Simulation summary

delafossite CuCoO2 [R-3m]
functional: SevenNet-l3i5 (machine-learned potential)
volume per atom: 11.2 A^3/atom
measured: volume 10.05 Å³/atom (diffraction)

ErCuO2 [P2/c]
functional: r²SCAN+U
volume per atom: 14.0 A^3/atom

CrCu2S4 [P-42m], (001)-plane biaxial strain: -2%
functional: rVV10
volume per atom: 19.9 A^3/atom

FeIr4Ru [Pmmm]
functional: GGA-PBEsol
volume per atom: 13.5 A^3/atom

Se2V3 [I4/mmm]
functional: r²SCAN+rVV10
volume per atom: 16.4 A^3/atom

Rh3Zn2 [P4/mmm]
functional: r²SCAN
volume per atom: 13.4 A^3/atom

Br6IrLiRb2 [P-3m1]
functional: PET-OMat-S (machine-learned potential)
volume per atom: 32.6 A^3/atom

O4Sr3Y [P2/c]
functional: r²SCAN+rVV10
volume per atom: 15.9 A^3/atom

GaTi3Zn2 [P4/mmm], (001)-plane biaxial strain: -0.75%
functional: AM05
volume per atom: 14.8 A^3/atom

AlAs4Ga2In [I-4]
functional: r²SCAN
volume per atom: 24.1 A^3/atom

ordered ZnS0.75Te0.25 [R3m]
functional: GGA-PBEsol
volume per atom: 21.2 A^3/atom

K2AcReN4 [I-4]
functional: r²SCAN
volume per atom: 20.8 A^3/atom

Rb2Li2GeO4 [P-1]
functional: r²SCAN
volume per atom: 15.0 A^3/atom

BiMg2O6P [Pnma]
functional: r²SCAN
volume per atom: 12.3 A^3/atom
measured: volume 12.25 Å³/atom (diffraction)

Ca16Ge15SiO48 [P-1]
functional: r²SCANh
volume per atom: 10.2 A^3/atom

CdHgSSe [R3m]
functional: HSE
volume per atom: 27.5 A^3/atom

CaGa6Li3Ru2 [R3m]
functional: PET-OMat-S (machine-learned potential)
volume per atom: 17.3 A^3/atom

I3InK [R3]
functional: HSE
volume per atom: 45.8 A^3/atom

scrutinyite (O2Pb)
functional: r²SCAN
volume per atom: 13.7 A^3/atom
measured: volume 13.49 Å³/atom (diffraction)

MgO5V2 [Cmcm]
functional: r²SCAN+U
volume per atom: 12.6 A^3/atom

Ca2MnO3 [P-3m1]
functional: PET-OMat-S (machine-learned potential)
volume per atom: 13.2 A^3/atom

CaGd2O4 [Fd-3m]
functional: r²SCAN
volume per atom: 16.5 A^3/atom

Bi4S7Sn [P-3m1]
functional: r²SCAN+rVV10
volume per atom: 25.8 A^3/atom

MgZn3Te4 [P-43m], +3% biaxial strain in the (110) plane
functional: r²SCAN
volume per atom: 31.0 A^3/atom

CsNdS2 [P63/mmc]
functional: r²SCAN+rVV10
volume per atom: 30.8 A^3/atom

Al2CoFe2Ga2 [Cmm2], periodic 2/2 multilayer
functional: PET-OMat-S (machine-learned potential)
volume per atom: 13.2 A^3/atom

C6Ti5V [C2/m]
functional: r²SCAN
volume per atom: 9.9 A^3/atom

half-Heusler BiErPd
functional: HSEsol
volume per atom: 23.5 A^3/atom

HfMnTi4 [C2/m], (001)-plane biaxial strain: -1.2%
functional: GGA-PBEsol
volume per atom: 15.9 A^3/atom

CaGe2O6Pb [Fm-3m]
functional: r²SCAN
volume per atom: 10.9 A^3/atom

GaSnSe3 [Cmc21]
functional: r²SCAN+rVV10
volume per atom: 26.4 A^3/atom

CoMg6Sn2 [P-62m]
functional: r²SCAN
volume per atom: 20.9 A^3/atom